Computed values

* Ag<sub>2</sub>AlCo<sub>3</sub> (100) (C2/m, monoclinic), 4.1 Å film: PBEsol+DMFT Sommerfeld coefficient γ 296.34 mJ/(mol K²)
* Pt<sub>2</sub>Si<sub>2</sub>Y (P4/nmm, tetragonal): r²SCAN energy above hull (E<sub>hull</sub>) 0.0 meV atom⁻¹, cohesive energy 6.13 eV/atom, density of states at the Fermi energy 0.44 per eV per atom, bare electronic specific heat coefficient γ 5.20 mJ/(mol K²), density 10.37 g/cm³, E<sub>form</sub> (SOC) -1.157 eV/atom
* Mg2Pd6Au (P42/mnm): r²SCAN energy above hull (E<sub>hull</sub>) 0.0 meV atom⁻¹, cohesive energy 3.95 eV/atom, density of states at the Fermi energy 0.43 per eV per atom, bare electronic specific heat coefficient γ 9.18 mJ/(mol K²), density 10.55 g/cm³, E<sub>form</sub> (SOC) -0.457 eV/atom
* ZrSe2 (P63mc): r²SCAN+rVV10 C<sub>V</sub> at 50 K 24.6 J/(mol K), C<sub>V</sub> at 100 K 51.6 J/(mol K), C<sub>V</sub> at 200 K 67.5 J/(mol K), C<sub>V</sub> at 298 K 71.4 J/(mol K), C<sub>V</sub> at 600 K 74.1 J/(mol K), C<sub>V</sub> at 1000 K 74.4 J/(mol K)
* MnRu<sub>5</sub> (P2/m, monoclinic): PBEsol+DMFT Sommerfeld coefficient γ 37.242 mJ/(mol K²)
* Ba<sub>2</sub>HfO<sub>6</sub>Ti (P4mm, tetragonal): r²SCAN C<sub>V</sub> at 50 K 40 J/(mol K), C<sub>V</sub> at 100 K 99 J/(mol K), C<sub>V</sub> at 200 K 171 J/(mol K), C<sub>V</sub> at 298 K 204 J/(mol K), C<sub>V</sub> at 600 K 236 J/(mol K), C<sub>V</sub> at 1000 K 244 J/(mol K)
* Ga<sub>6</sub>Pd<sub>7</sub>Zr<sub>4</sub> (Im-3m, cubic): r²SCAN energy above hull (E<sub>hull</sub>) 40 meV atom⁻¹, cohesive energy 4.76 eV/atom, density of states at the Fermi energy 0.51 per eV per atom, bare electronic specific heat coefficient γ 20.6 mJ/(mol K²), density 8.99 g/cm³
* AsNb (I4<sub>1</sub>md, tetragonal): PBEsol+DMFT Sommerfeld coefficient γ 0.304 mJ/(mol K²) [lab value: Sommerfeld coefficient 0.09 mJ/(mol K²) (below 7 K, by thermal relaxation calorimetry, on three single crystals together)]
* Mn<sub>5</sub>Te<sub>8</sub> (P-3m1, trigonal): r²SCAN+rVV10 energy above hull (E<sub>hull</sub>) 16 meV atom⁻¹, cohesive energy 3.31 eV/atom, density of states at the Fermi energy 0.37 per eV per atom, bare electronic specific heat coefficient γ 11.2 mJ/(mol K²), density 6.35 g/cm³, E<sub>form</sub> (SOC) -0.443 eV/atom
* Ge<sub>3</sub>Ta<sub>3</sub>TiV<sub>2</sub> (Amm2, orthorhombic), +2.25% shear strain between [001] and [100]: PBEsol+DMFT Sommerfeld coefficient γ 42.795 mJ/(mol K²)
* Lu<sub>2</sub>SbTe (P4/mmm, tetragonal): GGA-PBEsol S at 298.15 K 176.84 J/(mol K)
* Bi<sub>2</sub>GdIO<sub>4</sub> (P4/mmm, tetragonal): r²SCAN C<sub>V</sub> at 50 K 56.0 J/(mol K), C<sub>V</sub> at 100 K 99.2 J/(mol K), C<sub>V</sub> at 200 K 150.4 J/(mol K), C<sub>V</sub> at 298 K 172.8 J/(mol K), C<sub>V</sub> at 600 K 192.0 J/(mol K), C<sub>V</sub> at 1000 K 196.8 J/(mol K)